Computed values

| Compound | Space group | System | Theory | Result | experiment |
|---|---|---|---|---|---|
| rock-salt HfN | Fm-3m | at 20 GPa | PBEsol | lattice parameter a 4.410 Å; crystal density 14.91 g cm⁻³; mean NN distance 2.205 Å; minimum distance from N to its nearest neighbors 2.205 Å; d$_{max}$ from N to its first coordination shell 2.205 Å; ΔV/V$_{0}$ -5.984 % | HfN (NaCl type, Fm-3m) at ambient pressure: a = 4.5 Å; HfN (cubic, Fm-3m) at ambient pressure: density = 13.84 g/cm³ (theoretical) |
| skippenite (Bi$_{2}$Se$_{2}$Te) | - | $\mathrm{As_{Te}}$, 25% As-doped | PBE+D3(BJ) | lattice parameter a 4.184 Å; c-axis length 28.60 Å; average bond length at the dopant site (6 nearest neighbors) 3.066 Å; per-atom volume change ΔV/V$_{0}$ -2.922 % | - |
| Rb$_{2}$KAuO | P4/mmm, tetragonal | - | PBEsol | lattice parameter a 5.499 Å; c-axis length 5.174 Å; crystal density 4.489 g cm⁻³; mean NN distance 2.890 Å; avg. distance from K to its 2 NNs 2.587 Å | - |
| AlB2-type TiB2 | P6/mmm | - | PBEsol | lattice parameter a 3.017 Å; c-axis length 3.185 Å; crystal density 4.595 g cm⁻³; mean NN distance 1.948 Å | a = 3.02, c = 3.22 Å (hexagonal), density = 4.52 g/cm³ (hexagonal, theoretical density) |
| D022 TaAl$_{3}$ | I4/mmm, tetragonal | biaxial ε$_{∥}$ = -1.2%, (110) plane | PBEsol | lattice parameter a 3.814 Å; c-axis length 8.399 Å; crystal density 7.121 g cm⁻³; mean NN distance 2.675 Å; minimum distance from Ta to its nearest neighbors 2.675 Å; d$_{max}$ from Ta to its first coordination shell 2.836 Å | unstrained TaAl3 (tI8, I4/mmm): a = 3.84 Å; unstrained TaAl3 (I4/mmm): density = 7.02 g/cm³ (298 K) |
| LuRu | Pm$\bar{3}$m, cubic | - | PBEsol | lattice parameter a 3.290 Å; crystal density 12.88 g cm⁻³; mean NN distance 2.849 Å | a = 3.329 Å (diffraction) |
| CdHgSSe | R3m | Te substituting for Se, 1 in 7 | PBEsol | lattice parameter a 4.256 Å; c-axis length 20.85 Å; average bond length at the dopant site (4 nearest neighbors) 2.770 Å; per-atom volume change ΔV/V$_{0}$ 1.436 % | - |
| calcite-type ScBO3 | R-3c | - | PBEsol | lattice parameter a 4.765 Å; c-axis length 15.22 Å; crystal density 3.455 g cm⁻³; mean NN distance 1.531 Å; minimum distance from B to its nearest neighbors 1.384 Å; d$_{max}$ from B to its first coordination shell 1.384 Å | a = 4.759, c = 15.321 Å, density = 3.45 g/cm³ (calcite type) |
| ordered Sc$_{0.75}$In$_{0.25}$N | P4/mmm, tetragonal | $\mathrm{O_{N}}$ (next to 6 Sc), 1 in every 16 substituted | PBE | lattice parameter a 3.219 Å; c-axis length 9.190 Å; average bond length at the dopant site (6 nearest neighbors) 2.311 Å; per-atom volume change ΔV/V$_{0}$ -0.280 % | - |
| Sc$_{2}$BiAlO$_{6}$ | R3, rhombohedral | -1% axial strain in the [0001] direction | PBEsol | lattice parameter a 5.352 Å; c-axis length 14.18 Å; crystal density 5.976 g cm⁻³; mean NN distance 2.002 Å; minimum distance from Al to its nearest neighbors 1.936 Å; d$_{max}$ from Al to its first coordination shell 1.976 Å | - |
| BaZn | R$\bar{3}$m, rhombohedral | - | PBEsol | lattice parameter a 5.657 Å; c-axis length 6.897 Å; crystal density 5.283 g cm⁻³; mean NN distance 3.448 Å; avg. distance from Zn to its 8 NNs 3.459 Å | - |
| NaNCO | R3m, rhombohedral | biaxial ε$_{∥}$ = -2%, (11$\bar{2}$0) plane | r2SCAN | lattice parameter a 3.526 Å; c-axis length 14.77 Å; crystal density 1.996 g cm⁻³; mean NN distance 1.497 Å; minimum distance from Na to its nearest neighbors 2.394 Å; d$_{max}$ from Na to its first coordination shell 2.435 Å | unstrained NaNCO (F5_1 type, R3m): density = 1.937 g/cm³; unstrained NaNCO (R3m): a = 3.576, c = 15.1 Å |